Calculated properties

r²SCAN run on chalcopyrite CdSiAs2 in I-42d finished: valence band edge slope dE_v/dT at room temperature with fixed lattice parameters = 0.08 meV/K, zero-point shift ΔE_VBM without lattice expansion = 18 meV, VBM renormalization at room temperature without thermal expansion = 32 meV
r²SCAN+U run on rhombohedral Sc₃CrO₆ in R-3, temperature: 300 K finished: grain-interior phonon thermal conductivity parallel to a at 100 nm grain size = 11 W/m·K, lattice thermal conductivity along the b axis within a single 100 nm grain = 11 W/m·K, κL ∥ c (within one 100 nm grain) = 9.7 W/m·K
r²SCAN run on SrPd4In8 in I4/mmm finished: cell volume per atom = 20.8 Å³ per atom
PBEsol run on monoclinic Na₅HBr₃F in Cm finished: K0 = 22 GPa
HSE06 run on orthorhombic BaSi₂O₅ in Cmce finished: HSE06 Fermi surface complexity factor for electrons = 1, HSE06 conduction-band effective mass in the light-mass direction = 0.40 m₀, effective mass m* of electrons along the axis of largest mass from the HSE06 hybrid functional = 0.60 m₀, HSE06 minimum direct CB1–CB2 splitting near the CBM = 0.50 eV, assured Fermi surface complexity factor for electrons from HSE06 = 1, assured conduction-band density of states effective mass at the HSE06 level = 0.45 m₀
r²SCAN run on Ag4Au5Ge in P4/mmm finished: enthalpy of formation = 0.00 eV per atom
r²SCAN+rVV10 run on rhombohedral PtSe₂ in R-3m, temperature: 300 K finished: median vg (heat carriers, highest-κ direction) = 2.1 km/s, κ-weighted median phonon lifetime for transport along the most conductive direction = 54 ps
r²SCAN+rVV10 run on hexagonal Nb₅N₆ (10-10) grown on t-ZrO₂ (001) finished: minimum atom–atom distance between film and substrate = 2.07 Å, interfacial dipole energy = -0.65 eV
r²SCAN run on monoclinic Mg₈Ni₂In in C2/m finished: number of electrons in occupied 3d states per Ni atom = 9.2, mean energy of the filled nickel 3d states measured from the Fermi level = -1.53 eV, number of electrons in occupied 5s states per In atom = 1.7, mean energy of the filled indium 5s states measured from the Fermi level = -5.78 eV, number of electrons in occupied 5p states per In atom = 3.8, mean energy of the filled indium 5p states measured from the Fermi level = -2.52 eV
r²SCAN run on trigonal Y₂Pd₃PtAl₂ in P3m1 finished: cell volume per atom = 18.7 Å³ per atom
r²SCAN+U+rVV10 run on monoclinic NaTlFe₂I₈ in C2/m finished: Fe spin moment magnitude (with SOC) = 3.81 μ_B
r²SCAN+rVV10 run on full-Heusler FeCo₂Ge finished: net magnetic moment μ = 1.50 Bohr magnetons per atom [measured: saturation moment per atom 1.385 μB (full-Heusler)]
r²SCAN run on orthorhombic Y₂ScSe₃ in Immm finished: enthalpy of formation = -1.93 eV per atom
HSE06+D3 run on Zn2SnSiP4 in I-4 finished: computed direct band gap = 2.12 eV, computed band gap including spin-orbit coupling = 1.96 eV, mass density = 4.15 g/cm^3, energy relative to the most stable decomposition products = 7 meV atom⁻¹
PBEsol run on monoclinic Ni₃SbI₃ in Pm, constrained to the Zn₃SbI₃ lattice finished: net magnetic moment μ = 0.17 Bohr magnetons per atom
r²SCAN+rVV10, from the Fermi surface run on LiZr4S7 in R3m finished: average plasma frequency ωp = 3.18 eV
r²SCAN run on interface between ErPt₂ and AlN (0001) finished: interfacial energy γ = 1.57 J m⁻²
r²SCAN+rVV10 run on (001) monoclinic NaLi₁₀Ca₄NbSi₄S₂₀ surface in C2 (remark: a learned potential puts a cut that couldn't be used 0.07 J/m² lower) finished: surface EA (semi-local DFT) = 4.97 eV, surface semilocal IP = 6.71 eV
r²SCAN run on tetragonal Ca₂GaAl₇ in P4mm finished: main component Vzz of the EFG tensor at Ga = -1.45 ×10²¹ V/m², Ga quadrupolar asymmetry parameter ηQ = 0.00, absolute value of the nuclear quadrupole coupling constant of gallium = 5.99 MHz, maximum gallium nuclear quadrupole resonance (NQR) frequency = 2.99 MHz
r²SCAN run on monoclinic Ni₅Rh₅Pt₂ in C2/m finished: mean atoms-in-molecules (AIM) charge on Ni = 0.25 e, mean atoms-in-molecules (AIM) charge on Rh = -0.09 e, mean atoms-in-molecules (AIM) charge on Pt = -0.40 e
HSE06 run on (11-20) rhombohedral MnNiF₆ surface in R-3, 7.4 Å thick layer finished: maximum site-projected spin moment = 2.740 μ_B
TPSS run on tetragonal SrRhNiSb₂ in P4/nmm (remark: doubtful: it includes the strain energy of another functional's geometry) finished: enthalpy of formation = -0.61 eV per atom
r²SCAN run on orthorhombic YAgSe₂ in P2₁2₁2₁ finished: enthalpy of formation = -1.43 eV per atom
r²SCAN+rVV10 run on monoclinic Tl₄OTe in P2₁/m finished: mean atoms-in-molecules (AIM) charge on Tl = 0.48 e, mean atoms-in-molecules (AIM) charge on O = -1.17 e, mean atoms-in-molecules (AIM) charge on Te = -0.75 e
r²SCAN run on tetragonal Fe₁₁Os₅ in P4/mmm finished: maximum on-site magnetic moment = 3.04 μ_B, μ0M = 1.90 T, absolute value of the spin polarization at EF = 18 %, lowest energy among non-FM spin configurations, referenced to FM = 27 meV per magnetic atom
r²SCAN+U run on monoclinic BaMnV₂O₈ in C2/m finished: E above hull = 0.0 meV atom⁻¹, mass density = 4.01 g/cm^3
r²SCAN with HSE06 band edges run on monoclinic SrSnV₂O₈ in C2/c, F(O), crystallographic site 8f, atomic coordinates (0.04, 0.28, 0.09) finished: zero-phonon line for hole capture in charge state 0 = 3.36 eV, reorganisation energy λ for hole capture by a centre of charge 0 = 1.06 eV, mean phonon energy of the q → q + 1 hole-capture transition with q = 0 = 83 meV, S (Huang–Rhys, lower bound) for h⁺ capture at q = 0 = 12.8, classical activation barrier to radiationless hole capture at a centre of charge 0 = 1.25 eV, luminescence band maximum for radiative capture of a hole by the defect with charge 0 = 2.30 eV
r²SCAN run on rhombohedral Ag₂AuF in R3m finished: enthalpy of formation = -0.64 eV per atom
r²SCAN+rVV10 shifted to the HSE06 gap run on tetragonal RbPmTe₄ in P4/nbm (remark: 4f levels left out) finished: computed absorption edge offset above Eg = 1.13 eV, direct absorption onset at α = 10 μm⁻¹ = 2.06 eV, absorption coefficient at 589 nm from direct transitions = 14 per μm, η_max of an ideal 0.5 μm thick solar cell (direct transitions only) = 7.3 %
r²SCAN run on α-cristobalite GeO₂ in P4₁2₁2 (remark: without LO-TO splitting) finished: highest phonon wavenumber at q = 0 (without LO–TO splitting) = 947 cm^-1 [measured: GeO2 (rutile-type, P42/mnm): highest zone-centre phonon 873 cm⁻¹ (300 K, micro-Raman spectroscopy)]
r²SCAN with HSE06 band edges run on orthorhombic Al₄SnO₇ in Pmn2₁, F(O), 4b site (0.15, 0.2, 0.66) finished: full width at half maximum of the emission band at room temperature for hole capture at charge 0 = 0.76 eV
r²SCAN with spin–orbit coupling run on hexagonal LiCdBO₃ in P-6, p-type transport finished: (S²σ/τ)_max at room temperature = 5.8 ×10¹⁰ W/(m K² s), (S²σ/τ)_max at T = 600 K = 12 ×10¹⁰ W/(m K² s), (S²σ/τ)_max at T = 900 K = 15 ×10¹⁰ W/(m K² s)